DFT results

According to r2SCAN+rVV10, a tetragonal AgGaSe2(103)/tetragonal AgGaS2(103) stack has a work of separation W_sep of 1.37 J/m^2, a distance between the closest film and substrate atoms of 2.29 Å and a dipole-induced energy shift at the interface of -0.62 eV. According to r2SCAN+rVV10, cesium sodium bismuth arsenide (Cs4Na2BiAs) (space group P-6m2, no. 187) has a Bader partial charge averaged over Cs sites of 0.61 e, a Bader partial charge averaged over Na sites of 0.75 e, a Bader partial charge averaged over Bi sites of -1.94 e and a Bader partial charge averaged over As sites of -1.98 e. At the r²SCAN level, La3Pd2Sn4 intermetallic (space group C2/m, no. 12) shows a per-atom electron population of the occupied Sn(5s) states of 1.4, a DOS-weighted average of E − EF over occupied Sn 5s states of -7.36 eV, a per-atom electron population of the occupied Sn(5p) states of 2.7 and a DOS-weighted average of E − EF over occupied Sn 5p states of -2.27 eV. According to r²SCAN, magnesium aluminum boride (Mg2AlB6) (space group Pbam, no. 55) has an unscreened plasma frequency of 4.95 eV, a root-mean-square Fermi velocity of 8.25 ×10⁵ m/s, a product of resistivity and mean free path of 18.3 ×10⁻¹⁶ Ω m², a lowest plasma frequency ωp of 2.52 eV, a maximum plasma energy ħω_p of 7.78 eV and a ρ0λ along the best axis of 7.93 ×10⁻¹⁶ Ω m². At the r²SCAN level, titanium palladium carbide (Ti2PdC) (space group R-3m, no. 166) shows a magnitude of e²qQ/h at the Pd site of 126 MHz, a frequency of the uppermost Pd NQR line of 37.9 MHz, an electric field gradient Vzz at C of 0.18 ×10²¹ V/m² and an EFG asymmetry parameter η at the C site of 0.00. According to MACE-MPA-0+D3(BJ) (machine-learned potential), BaLaPSe (space group R3m) has a mean atomic volume of 31.3 Å³ per atom. According to PBEsol+SOC, hafnium sulfide (Hf2S) (space group P-3m1, no. 164) has a bulk resistivity at room temperature of 25.0 μΩ·cm. According to r²SCAN, silver zinc rhodium fluoride (AgZnRhF6) (space group P-31c, no. 163) has a pressure coefficient of the band gap dE_g/dP of -64.4 meV/GPa, a calculated band-gap deformation potential dE_g/d ln V of 3.26 eV, a calculated direct band gap deformation potential ∂Eg,dir/∂ln V of 3.15 eV and a bulk modulus under hydrostatic loading of 50.6 GPa. According to PBEsol+DMFT, Mg2VIn3S8 (space group R-3m) has a maximum dynamically screened moment of a d shell in the paramagnetic state of 2.096 μ_B and a largest instantaneous d-shell moment m_inst of 2.397 μ_B. At the r²SCAN level, Ca2Pd6Zn9 intermetallic (space group P6/mmm, no. 191) shows an interband contribution to ε2 at 3 eV of 6.4 and an interband contribution to ε2 at 5 eV of 4.8. At the r²SCAN level, CdZnS2 (space group R3m) shows an energy offset between the first and second valence bands of 0.00 eV. At the r²SCAN level, potassium protactinium niobium oxide (K4PaNb3O12) (space group Im-3m, no. 229) shows an average electron effective mass of 0.71 m_0. According to r2SCAN+SOC, IrSiTe (space group P21/c, no. 14) (remark: The undoped crystal's own electrons and holes change the coefficient by 10 μV/K or more up to 10¹⁸ per cm³ at 900 K, and the second set's often at heavier doping and lower temperature too. Those values hang on the gap, and on giving electrons and holes the same relaxation time. r2SCAN usually makes a gap too narrow. HSE06 gives these bands a gap of 1.51 eV) has an undoped Seebeck coefficient at 600 K in the density-of-states scattering model of 634 μV/K and an undoped Seebeck coefficient at 900 K in the density-of-states scattering model of 399 μV/K. At the r2SCAN+SOC level, CB electrons in BOS (space group P1, no. 1) shows a S (600 K, doping 1e+18 cm⁻³) of -734 μV/K, a S (600 K, doping 1e+19 cm⁻³) of -536 μV/K, a S (600 K, doping 1e+20 cm⁻³) of -337 μV/K and a S (600 K, doping 1e+21 cm⁻³) of -134 μV/K. At the r2SCAN+U level, rubidium cerium fluoride (Rb5Ce2F12) (space group C2/m, no. 12) shows a current spin polarisation P of 100 %. At the HSE06 level, PdPS (space group Pbcn, no. 60) shows a high-frequency dielectric constant of 10.3, an index of refraction of 3.21, a birefringence magnitude of 0.884, an optical reflectivity at photon energies below Eg of 0.276 and an electronic polarisability of 9.81 Å³ per formula unit. According to r²SCAN, zirconium zinc carbide (Zr2ZnC) (space group R-3m, no. 166) has a ρλ figure of merit along the worst transport axis of 31.5 ×10⁻¹⁶ Ω m². At the r2SCAN with HSE06 band edges level, an O atom occupying a N lattice site in zinc vanadium nitride (Zn2VN3) (space group Cmc21, no. 36) (Wyckoff site 8b, x = 0.15, y = 0.18, z = 0.39, at equilibrium with the host's decomposition phases) (remark: further charges may be stable) shows an E_form (EF at midgap) of -0.38 eV. According to r²SCAN, Ti2CoPt2CuAl2 (space group P-4m2, no. 115) has a N(EF) of 0.23 per eV per atom. According to r²SCAN, the (111) surface of MgV2O5 (space group Cmcm) has a surface energy σ of 0.98 J/m^2. At the r2SCAN+U level, SrCo(PO4)2 (space group C2/m, no. 12) shows a bulk modulus divided by modulus of rigidity of 1.47, a longitudinal speed of sound of 6.45 km/s, a speed of sound (transverse waves) of 3.86 km/s, an average sound velocity of 4.27 km/s, a characteristic Debye temperature Θ of 557 K and a lower limit of lattice thermal conductivity of 1.5 W/(m·K). According to GGA-PBEsol, HfTa2Mo3C6 (space group P4/mmm) has a lowest q = 0 optical phonon frequency ν_opt (minus sign if imaginary) of 83.28 cm^-1. Measurements on Lu2O3 (Ia-3) find a formation enthalpy of -449 kcal/mol, or -3.89 eV/atom. According to r2SCAN0, Lu2O3 (space group Ia-3) has a formation energy per atom of -3.91 eV/atom. At the HSE06 level, potassium sodium neptunium chloride (KNaNpCl6) (space group P-31c, no. 163) shows a calculated E_gap of 3.70 eV. At the r²SCAN level, GdN (space group Fm-3m) shows a spectral reflectance R(λ) at 450 nm of 25 %, a spectral reflectance R(λ) at 550 nm of 27 %, a spectral reflectance R(λ) at 633 nm of 28 % and a spectral reflectance R(λ) at 650 nm of 28 %. According to r²SCAN, copper molybdenum sulfide (Cu3MoS4) (space group P-43m, no. 215) has an interband contribution to ε2 at 3 eV of 8.3 and an interband contribution to ε2 at 5 eV of 2.9. According to r2SCAN+U, Ba6ZnMn2Cl6F12 (space group P-3, no. 147) has an electric field gradient Vzz at Cl of 7.30 ×10²¹ V/m², an EFG asymmetry parameter η at the Cl site of 0.27, a magnitude of e²qQ/h at the Cl site of 14.4 MHz and a frequency of the uppermost Cl NQR line of 7.30 MHz. At the r²SCAN level, LiSmP4O12 (space group C2/c, no. 15) (temp. 600 K) shows a frequency ω at which the normalized cumulative κL reaches 50% of 54 cm^-1 and a frequency ω at which the normalized cumulative κL reaches 90% of 480 cm^-1. According to r²SCAN, strontium silver antimonide (SrAg4Sb2) (space group R-3m, no. 166) has a Re(ε) at 633 nm of 14 and an imaginary relative permittivity (2nk) at 633 nm of 23. At the r2SCAN+rVV10+SOC level, magnesium cadmium zinc telluride (MgCd2ZnTe4) (space group R3m, no. 160) shows a mean atomic volume of 32.7 Å³ per atom. As measured, TiAs2O7 (C2/c) has a volume of 12.46 Å³/atom (298 K, diffraction). At the r²SCAN level, TiAs2O7 (space group C2/c, no. 15) shows a mean atomic volume of 12.6 Å³ per atom. At the r2SCAN+rVV10 shifted to the HSE06 gap level, CsAlP2TeS6 (space group C2, no. 5) shows a n(589 nm) at 3° from c of 2.15, a refractive index at 589 nm nearly parallel to a* of 2.54 and a refractive index nb at 589 nm of 2.54.